Task: estimate the r2SCAN+rVV10 result for cubic AlAs (110) on a monoclinic BaTi2O5 (10-1) substrate.
Answer: work of interfacial separation 1.28 J/m2, minimum interfacial distance 1.82 angstrom and dipole potential step across the interface 1.06 eV

Task: estimate the r2SCAN+rVV10 result for ScCe3Tl3S8 (R-3m).
Answer: principal EFG component V_zz at the Tl site -7.95 ×10²¹ V/m², Tl-site field-gradient asymmetry parameter 0.05, principal EFG component V_zz at the Sc site 0.48 ×10²¹ V/m², Sc-site field-gradient asymmetry parameter 0.00, size of the Sc NMR quadrupolar coupling C_Q 2.55 MHz and frequency of the uppermost Sc NQR line 0.547 MHz

Q: What does r²SCAN give for an isolated Sc solute atom in hexagonal Laves phase Fe2Ti (remark: it replaces Ti)?
A: The enthalpy of solution at saturation is 0.12 eV, the solute misfit volume is 4.4 Å³ per solute atom and the impurity moment μ_imp is -0.5 μB.

Q: What does r²SCAN give for Mg7Ba6F26 (Immm) (T = 300 K)?
A: The force from third-order IFCs as % of that from second-order IFCs at classical thermal displacements is 19, the percent 4-phonon contribution to τ⁻¹ of heat-carrying phonons is 26 and the percentage contribution of tunneling to thermal conductivity is 59.

Q: What does r²SCAN give for Pd2La6C (P21/c)?
A: The resistivity × MFP, worst axis is 40.4 ×10⁻¹⁶ Ω m².

Task: estimate the r2SCAN+rVV10 with HSE06 band edges result for a film of α-W (110) on cubic Si (110) (remark: this method failed a lab check: a barrier's change between two metals on one substrate).
Answer: n-type Schottky barrier 0.353 eV and p-type Schottky barrier 0.763 eV
When W on Si is measured, the Schottky barrier for electrons is 0.67 eV (300 K, n-type, barrier lowering neglected) and the Schottky barrier for holes is 0.45 eV (p-type).

Q: What does r2SCAN+rVV10 give for NpLaTl2Se4 (P2/m)?
A: The energy above hull (E_hull) is 1 meV per atom, the E_coh per atom is 4.59 eV/atom, the density is 7.40 g/cm^3 and the formation energy per atom including spin-orbit coupling is -1.442 eV/atom.

Q: What does HSE give for ErSO5H (P21/c) (remark: 4f levels left out)?
A: The calculated bandgap is 7.73 eV.

Q: What does r2SCAN+rVV10 give for orthorhombic Ni2Si (001) on a hexagonal TaS2 (0001) substrate?
A: The work of interfacial separation is 1.58 J/m2, the minimum interfacial distance is 2.10 angstrom and the contact potential difference V_CPD is -1.37 eV.

Q: What does r²SCAN give for MgPdAu6 (P-6m2)?
A: The mean atoms-in-molecules (AIM) basin volume for Mg is 5.6 Å³, the mean atoms-in-molecules (AIM) basin volume for Pd is 15.4 Å³ and the mean atoms-in-molecules (AIM) basin volume for Au is 19.3 Å³.

Q: What does DFT-LDA give for YCd2 (Fd-3m)?
A: The lowest zone-center optical phonon frequency (negative if imaginary) is 52.69 cm⁻¹.

Task: estimate the r2SCAN+U result for Co9Li3O16 (P1).
Answer: density of states effective mass for electrons 17 mₑ, electron effective density of states (Nc) at 300 K 1.7e+21 cm⁻³, energy offset of the next same-spin conduction band 0.00 eV, separation between the spin-up and spin-down conduction band minima 0.01 eV, hole effective mass 5.0 mₑ and valence-band density-of-states effective mass 5.3 mₑ

Q: What does r²SCAN give for CuEuSb (P63/mmc)?
A: The modulus of elasticity in shear is 37.4 GPa, the Young's modulus E is 91.8 GPa, the Poisson ratio (ν) is 0.23, the density is 7.57 g/cm^3, the inverse volume compressibility is 52.8 GPa and the universal anisotropy index (5G_V/G_R + K_V/K_R − 6) is 0.49.

Q: What does r2SCAN+rVV10 give for WMo3Te4S4 (P-6m2) (at 600 K) (remark: metallic, and in good metals electrons carry most of the heat; the lattice part leaves out scattering by electrons, so may be too high)?
A: The lattice heat conductivity is 17 W/(m K), the isotopically pure κ_ph is 18 W/(m K), the polycrystalline lattice thermal conductivity (100 nm grain size) is 9.8 W/(m K), the phonon thermal diffusivity is 9.0 mm²/s, the C_V/V is 1.87 MJ/(m³ K) and the heat-capacity-weighted anharmonic phonon linewidth as a percentage of frequency is 0.77.

Q: What does vdW-DF2 give for EuGe2-type SrGe2?
A: The lattice parameter a is 4.307 angstrom and the unit-cell edge length c is 5.288 angstrom.
Measurements on SrGe2 (P-3m1) find a = 4.104, c = 5.165 Å (experimental value quoted from Evers et al.).

Task: estimate the r²SCAN result for GaBa2Ge (P21/m).
Answer: largest on-site spin moment (sphere-integrated) 0.12 μB

Task: estimate the r2SCAN+rVV10 result for Zr3AgAu5Al3 (Imm2).
Answer: formation energy per atom -0.53 eV/atom

Task: estimate the r2SCAN+rVV10 result for La4SiPSe2 (P2/m).
Answer: unscreened free-electron (Drude) plasma energy 3.24 eV, unscreened plasma energy (minimum over polarisation directions) 3.17 eV, first (lowest) plasmon energy 0.89 eV, width of the transparent window on the high-energy side of the plasmon 0.00 eV, fraction of incident sunlight absorbed by an opaque specimen 67 % and visible light transmittance of a 10 nm film 56 %

Task: estimate the r²SCAN result for A15 PtMo3.
Answer: 400–700 nm absorption cross section per volume of a sphere in water in the small-particle limit 8.0 μm²/μm³ and 700–1350 nm absorption cross section per volume of a sphere in water in the small-particle limit 2.8 μm²/μm³

Task: estimate the r2SCAN+D3(BJ) result for the V_I^0 defect (site 3 of 3) in Mg2BrI3 (Pm) (24-atom supercell, elemental reference states).
Answer: E_form 3.84 eV

Task: estimate the HSE result for SiSn (Amm2).
Answer: lowest zone-center optical phonon frequency (negative if imaginary) 31.78 cm⁻¹

Q: What does r²SCAN give for the (11-22) facet of AlSrGe (P-6m2)?
A: The surface formation energy is 0.73 J/m2.

Q: What does HLE17 give for InCu2PSe4 (I-42m)?
A: The hole conductivity effective mass (directional harmonic mean) is 1.597 mₑ.

Task: estimate the r2SCAN+rVV10 shifted to the HSE06 gap result for SnTe2 (Ibam).
Answer: calculated absorption edge offset above E_g 0.94 eV, direct optical absorption onset E_onset at 10 μm⁻¹ 1.92 eV, direct-transition absorption coefficient α(589 nm) 19 per μm and maximum theoretical PV efficiency for a 0.5-micrometer-thick absorber (direct absorption only) 8.5 %